Calculated properties

Formula  Space group  Case  Theory  Remark  Result  experimental value
CaSnTe2  No. 123  -  r2SCAN+rVV10  -  Pugh's ratio B/G 1.69; longitudinal sound velocity 3.85 km/s; S-wave velocity V_S 2.21 km/s; Debye sound velocity v_D 2.46 km/s; θ_Debye 230 K; minimum lattice contribution to the thermal conductivity 0.46 W/m·K  -
HfTaNbC3  No. 156  +1.2% isotropic strain within the (11-20) plane  r²SCAN  -  a 3.225 Å; c 7.919 Å; ρ_calc 11.47 g/cc; mean NN distance 2.254 Å; distance from carbon to the closest atom in its first coordination shell 2.226 Å; maximum first-shell bond length around carbon 2.334 Å  -
Ba2SrBi2  No. 164  -  r2SCAN+rVV10 shifted to the HSE06 gap  -  refractive index in the long-wavelength limit 3.22; electronic dielectric constant 10.4; index of refraction n for 589 nm light 3.86; Δn(λ → ∞) 0.023; birefringence at 589 nm 0.178; absorption threshold for vertical transitions at α = 1 μm⁻¹ 1.05 eV  -
Hf6C5O  C2/m  -  r²SCAN  -  resistivity–mean free path product along the worst axis 16.7 ×10⁻¹⁶ Ω m²  -
Sc2Ta2AlC2Cl  No. 194  -  r²SCAN  -  ΔH_f -0.98 eV per atom  -
GdRh3B  No. 221  -  r2SCAN+rVV10  -  maximum magnetic moment on an individual atom 7.05 μ_B; saturation magnetisation μ_0M_s 1.02 T; abs((N_↑ − N_↓)/(N_↑ + N_↓)) at E_F 11 %; FM stabilisation energy against the most favourable competing order 15 meV per magnetic atom  saturation moment per atom = 1.384 μB (cubic perovskite, powder, in a saturating field, SQUID magnetometry)
Zr3Sn2S8  No. 12  -  r2SCAN + SOC  The undoped crystal's own electrons and holes change the coefficient by 10 μV/K or more up to 10¹⁸ per cm³ at 600 K and up to 10¹⁹ at 900 K, and the second set's often at heavier doping and lower temperature too. Those values hang on the gap, and on giving electrons and holes the same relaxation time. r2SCAN usually makes a gap too narrow. HSE06 gives these bands a gap of 1.03 eV  ratio of electrical conductivity to relaxation time at 600 K without doping 0.010 ×10¹⁸ per Ω m s; ratio of electrical conductivity to relaxation time at 900 K without doping 0.16 ×10¹⁸ per Ω m s  -
CaAl2SiO6  No. 5  -  r²SCAN  -  11 component of the elastic stiffness tensor in Voigt notation 264 GPa; 12 component of the elastic stiffness tensor in Voigt notation 96.9 GPa; 13 component of the elastic stiffness tensor in Voigt notation 90.1 GPa; 22 component of the elastic stiffness tensor in Voigt notation 263 GPa; 23 component of the elastic stiffness tensor in Voigt notation 92.3 GPa; 33 component of the elastic stiffness tensor in Voigt notation 290 GPa  -
CdBeS2  Pna21  Cd vacancy, in the growth that favours it most  r2SCAN with HSE06 band edges  further charges may be stable  midgap formation energy 1.08 eV  -
W3VS7Te  No. 156  neutral Va_W (site 3 of 3), 36-atom simulation cell  HSE03  -  total magnetic moment per cell 3.03 μ_B; largest local magnetic moment (spin contribution) 1.040 μ_B  -
zinc-blende BeS  No. 216  -  r²SCAN  -  ε_elec from r2SCAN 4.94  -
Ag2CdSiS2Se2  No. 5  As_Se, 1 out of 8  r²SCAN  -  substitution energy 1.55 eV  -
Ba3Gd2O7  I4/mmm  -  r²SCAN  -  ρ_calc 6.52 g/cc; decomposition energy (negative if stable) 100 meV per atom; atomization energy per atom 5.75 eV per atom; Fermi-level density of states 0.12 per eV per atom  -
Li2MnCr(PO4)2  P21/m  -  r2SCAN+U  -  magnitude of C_Q(Cr) 30.4 MHz; highest Cr NQR frequency 15.3 MHz  -
P2-NaCoO2  -  -  r2SCAN+U  -  K_0 158 GPa  -
Sc3Mg4Al  No. 71  -  r²SCAN  -  K_0 53 GPa  -